formula	symmetry	system	functional	remark	result	measured
Mg4STe3	Cm	+2% biaxial strain in the (001) plane, other dimensions held	rMS-RPBEl	-	E_strain 6.355 meV per atom; half-trace of the in-plane stress tensor (compression negative) 1.565 GPa	-
hcp cobalt	-	-	vdW-DF3-opt2	-	mean atomic volume 10.6 Å3/atom	volume = 11.07 Å³/atom (diffraction)
trirutile copper(II) tantalate	-	-	r2SCAN+rVV10	-	magnetization M 0.11 Bohr magnetons per atom	-
Mn2SiS4 olivine	-	-	r2SCAN	-	vibrational free energy F_vib at T = 50 K 44 meV per atom; vibrational free energy F_vib at T = 100 K 41 meV per atom; vibrational free energy F_vib at T = 200 K 26 meV per atom; vibrational free energy F_vib at T = 298 K 2 meV per atom; vibrational free energy F_vib at T = 600 K -112 meV per atom; vibrational free energy F_vib at T = 1000 K -321 meV per atom	-
molybdenum trifluoride (MoF3)	Pm-3m, cubic	-	GW (G₀W₀@r2SCAN)	-	calculated direct band gap 5.19 eV; calculated band gap including spin-orbit coupling 5.05 eV; QP renormalization factor Z_VBM 0.74; Z factor at the conduction band edge 0.76	-
B0.9Hf0.1O1.55 gate dielectric on Si	-	-	r2SCAN	a learned potential made the glass; this method failed its lab check	volumetric mass density of the gate dielectric 2.392 g/cc; relative permittivity of the insulating film at optical frequencies 2.153	-
AlIrHf	P-62m, hexagonal	-	r2SCAN	-	formation energy per atom -1.00 eV atom⁻¹	-
ScHf2N	Cmmm	-	r2SCAN	-	total EPC strength λ 0.416; electronic MFP λe (T = 300 K) 4.636 nm	-
Ni12Zr2Si7	P-3, trigonal	-	r2SCAN+SOC	-	D(E) averaged from about 0.4 eV below to about 0.4 eV above EF 0.502 states/eV per atom	-
Zr4CuSe8	F-43m, cubic	-	r2SCAN	-	N(EF) 0.31 per eV per atom	-
Sc5MgLu5SiO18	Cm, monoclinic	-	r2SCAN0	-	magnetization M 0.00 Bohr magnetons per atom	-
Pt3Ag2	Cm	-	r2SCAN	-	D(EF) with spin-orbit interaction 0.79 per eV per atom	-
IrRuCaAs2	I-4m2, tetragonal	-	r2SCAN	-	shear modulus μ 24.0 GPa; Young's modulus 65.9 GPa; Poisson ratio 0.37; crystal density 8.54 g/cc; B 70.5 GPa; elastic anisotropy (universal index) 20	-
Pm-3m LaZn(110) with a Pm-3m CuAu3(100) overlayer	-	-	r2SCAN+rVV10	-	ideal work of separation 2.93 J/m²; minimum interfacial distance 2.45 Å; junction contact potential 1.74 eV	-
VIrAgO6	P-31c, trigonal	-	r2SCAN	-	D(EF) with spin-orbit interaction 0.25 per eV per atom	-
Ga2STe2	Imm2, orthorhombic	-	r2SCAN	-	direction-averaged hole mass mh (harmonic mean) 0.446 mₑ	-